Simulation summary

We ran r2SCAN+rVV10 on C4H8N2O4 (No. 61) and found that its mh* (∥ b) is 1.7 m_e, its hole eff. mass (c direction) is 5.5 m_e and its effective mass of holes in the a direction is 6.7 m_e. We ran DFT-r2SCAN on Sb7O5F11 (No. 5) and found that its effective mass of holes in the a direction is 7.0 m_e, its effective mass of holes along c* is 15 m_e and its mh* (∥ b) is 17 m_e. We ran r2SCAN+U on iron(II) ultraphosphate (FeP4O11) (No. 14) and found that its hole effective mass mh* at 17° to the [101] axis is 40 m_e. When K8Co3O8 (No. 12) is calculated with r2SCAN+U, the hole eff. mass (c direction) is 10 m_e. When ZnMoPoO6 (No. 18) is calculated with r2SCAN+rVV10, the mh* (∥ b) is 2.6 m_e, the hole eff. mass (c direction) is 3.2 m_e and the effective mass of holes in the a direction is 4.2 m_e. When SrGa2I4 (No. 12) is calculated with r2SCAN+rVV10, the hole effective mass at 9° from the a axis is 0.66 m_e, the m* of holes at 9° from the normal to (001) is 1.3 m_e and the mh* (∥ b) is 2.2 m_e. We ran r2SCAN+rVV10 on MgHTe (No. 12) and found that its m* of holes at 11° from the normal to (001) is 2.1 m_e, its hole effective mass at 11° from the a axis is 2.9 m_e and its mh* (∥ b) is 3.3 m_e. We ran r2SCAN+rVV10 on Bi3AlS6 (Cmc21) and found that its hole eff. mass (c direction) is 0.88 m_e, its effective mass of holes in the a direction is 1.6 m_e and its mh* (∥ b) is 4.0 m_e. We ran r2SCAN+rVV10 on Cs2PdBrCl3 (No. 38) and found that its effective mass of holes in the a direction is 4.8 m_e, its mh* (∥ b) is 24 m_e and its hole eff. mass (c direction) is 25 m_e. We ran r2SCAN+U+rVV10 on Ga2VBr8 (C2/m) and found that its mh* (∥ b) is 23 m_e. When K2(OH)Br (No. 11) is calculated with DFT-r2SCAN, the mh* (∥ b) is 7.6 m_e and the mh at 3° to [001] is 24 m_e. When Ca2YGaTe5 (Cmc21) is calculated with r2SCAN+rVV10, the mh* (∥ b) is 0.61 m_e, the effective mass of holes in the a direction is 1.2 m_e and the hole eff. mass (c direction) is 1.6 m_e. We ran r2SCAN+U+rVV10 on FeCr2O8(NO2) (No. 12) and found that its mh* (∥ b) is 2.1 m_e, its effective mass of holes in the a direction is 3.6 m_e and its effective mass of holes along c* is 39 m_e. When NaBiMoO4(SO4) (I-4) is calculated with DFT-r2SCAN, the effective mass of holes in the a–b plane is 1.2 m_e and the hole eff. mass (c direction) is 4.2 m_e. We ran r2SCAN+U on SrIn2UBr8 (P-1) and found that its hole effective mass mh* at 3° to the [1−11] axis is 2.7 m_e, its hole effective mass mh* at 17° to the [11−1] axis is 4.3 m_e and its hole effective mass mh* at 15° to the [1−1−1] axis is 10 m_e. We ran r2SCAN+rVV10 on cadmium(II) telluride (CdTe) (No. 176) and found that its effective mass of holes in the a–b plane is 1.7 m_e and its hole eff. mass (c direction) is 0.21 m_e. Experimentally, CdTe (F-43m) has a hole mass of 0.72 mₑ (of the heavy hole). Experimentally, CdTe (zincblende, F-43m) has a hole mass of 0.66 m_e. When Na2ZrSeS2 (No. 12) is calculated with DFT-r2SCAN, the mh* normal to the bc plane is 0.58 m_e, the mh* (∥ b) is 0.92 m_e and the hole eff. mass (c direction) is 1.8 m_e. We ran r2SCAN+U on Fe2CrTi3(PO4)6 (No. 1) and found that its hole effective mass at 9° from the b axis is 40 m_e. When AgCuAsO4 (I-4) is calculated with DFT-r2SCAN, the effective mass of holes in the a–b plane is 2.7 m_e and the hole eff. mass (c direction) is 7.3 m_e. When Cs2SrP4O12 (No. 82) is calculated with DFT-r2SCAN, the effective mass of holes in the a–b plane is 36 m_e and the hole eff. mass (c direction) is 18 m_e. We ran r2SCAN+rVV10 on Sr2USe4 (Pbam) and found that its hole eff. mass (c direction) is 0.93 m_e and its effective mass of holes in the a direction is 9.1 m_e. When C26H36N2O2 (No. 2) is calculated with r2SCAN+rVV10, the mh* (14° from b*) is 27 m_e and the hole effective mass at 13° from the a axis is 36 m_e. When Co(VO)2(PO4)2·4H2O (No. 2) is calculated with r2SCAN+U, the hole effective mass mh* at 6° to the [1−10] axis is 24 m_e and the hole effective mass mh* at 7° to the [110] axis is 35 m_e. We ran DFT-r2SCAN on BiSc2TaO8 (No. 65) and found that its mh* (∥ b) is 1.9 m_e, its effective mass of holes in the a direction is 1.9 m_e and its hole eff. mass (c direction) is 2.1 m_e. We ran DFT-r2SCAN on Y2TiSnO7 (No. 74) and found that its hole eff. mass (c direction) is 1.1 m_e, its mh* (∥ b) is 1.2 m_e and its effective mass of holes in the a direction is 1.6 m_e. When Li2CaPuCl8 (P-1) is calculated with r2SCAN+rVV10, the hole effective mass mh* at 17° to the [101] axis is 3.3 m_e, the hole effective mass mh* at 9° to the [10−1] axis is 12 m_e and the mh* (11° from b*) is 40 m_e. When RbKHfO3 (No. 15) is calculated with DFT-r2SCAN, the mh at 18° to [001] is 1.5 m_e and the hole effective mass mh* at 18° from the (100) normal is 5.9 m_e. When VAsO4 (P21/c) is calculated with DFT-r2SCAN, the hole effective mass mh* at 2° to the [101] axis is 4.3 m_e, the hole effective mass mh* at 11° to the [10−1] axis is 13 m_e and the mh* (∥ b) is 17 m_e. We ran r2SCAN+U on K2MnFeCl6 (No. 87) and found that its effective mass of holes in the a–b plane is 4.6 m_e. When La2NiSnO6 (No. 14) is calculated with r2SCAN+U, the m* of holes at 3° from the normal to (001) is 1.1 m_e, the mh* (∥ b) is 1.6 m_e and the hole effective mass at 3° from the a axis is 1.7 m_e. We ran r2SCAN+rVV10 on Cs2Tl2IrO4 (No. 12) and found that its mh at 7° to [001] is 0.95 m_e, its hole effective mass mh* at 7° from the (100) normal is 3.3 m_e and its mh* (∥ b) is 4.4 m_e. We ran r2SCAN+rVV10 on C6H8N4 (No. 33) and found that its mh* (∥ b) is 1.4 m_e, its hole eff. mass (c direction) is 2.6 m_e and its effective mass of holes in the a direction is 32 m_e.